Computed values

r²SCAN gives Ba4Ta2O9 [Pnma, no. 62] (spin polarization neglected) an atomic volume of 16 Å³/atom. As measured, Ba4Ta2O9 (P63/m) has a volume of 17.83 Å³/atom (diffraction).

r²SCAN predicts that Mg2Sc2Ni [I4/mmm, no. 139] (-2% equibiaxial strain in (001)) has an atomic volume of 20 Å³/atom.

r²SCAN gives Ag3Cu3Al [R3m, no. 160] an atomic volume of 15 Å³/atom.

r²SCAN gives Mg2CuSn [P2_1/m, no. 11] an atomic volume of 20 Å³/atom.